Simulation summary

formula; space group; case; theory; remark; result; measured
monoclinic sodium tetrafluoroantimonate (NaSbF4); P21/c, #14; -; r²SCAN+rVV10; -; "mean phonon frequency (Na) 189 cm-1; mean phonon frequency (Sb) 159 cm-1; mean phonon frequency (F) 273 cm-1"; -
Ca2Ag5Ga2; P4/mmm; -; r2SCAN; -; "states at the Fermi level per eV per atom of its element (Ca 3d) 0.43; states at the Fermi level per eV per atom of its element (Ag 4d) 0.054; states at the Fermi level per eV per atom of its element (Ga 4s) 0.096; states at the Fermi level per eV per atom of its element (Ga 4p) 0.67"; -
NaInSe2; R-3m; -; vdW-DF2; -; volume 26.7 Å³/atom; volume = 23.79 Å³/atom (diffraction)
CaCu3Mn3RuO12; R-3; -; r²SCAN+U; -; "mean Bader basin volume (Ca) 10.6 Å³; mean Bader basin volume (Cu) 9.3 Å³; mean Bader basin volume (Mn) 6.8 Å³; mean Bader basin volume (Ru) 9.7 Å³; mean Bader basin volume (O) 10.5 Å³"; -
cubic intermetallic TaCoRuSn; F-43m, #216; -; r2SCAN; -; "effective density of valence states at 300 K 2e+20 per cm³; distance to the next valence band of its spin 0.00 eV; distance to the valence top of the other spin 0.26 eV"; -
cubic yttrium copper cobalt oxide (YCu4Co3O12); Im-3, #204; -; r²SCAN+U; -; "nearest neighbours (Co–O) 1.86 Å; nearest neighbours (Cu–O) 1.94 Å; nearest neighbours (Y–O) 2.56 Å"; -
Fe2GeO4; I41/a; -; r²SCAN+U; -; elastic constant (C16) -4.9 GPa; -
C28H28O2P2; P-1; -; r²SCAN+rVV10; -; "mean Bader basin volume (C) 11.3 Å³; mean Bader basin volume (H) 6.4 Å³; mean Bader basin volume (P) 5.0 Å³; mean Bader basin volume (O) 20.3 Å³"; -
monoclinic lutetium chloride (LuCl3); C2/m, #12; -; r²SCAN+rVV10 shifted to the HSE06 gap; -; "refractive index at long wavelengths 1.76; electronic permittivity 3.09; refractive index at 589 nm 1.79; birefringence at long wavelengths 0.027; birefringence at 589 nm 0.030; Abbe number 42"; -
P occupying the Si site at the SiO2/Si(001) boundary, abrupt model; -; 1.69×10¹⁴ per cm²; HSE06; "includes band bending; an idealized interface; this method failed its lab check"; potential step from the dopant (rise of SiO2's bands against Si's) -0.67 eV; -
tetragonal intermetallic Hf2VPd; P4/mmm, #123; -; r2SCAN; -; bulk modulus 138 GPa; -
monoclinic CaLaFeTaO6; Pc, #7; at 600 K; r²SCAN+U; -; "frequency below which heat is carried in 100 nm grains (50%) 53 cm-1; frequency below which heat is carried in 100 nm grains (90%) 305 cm-1"; -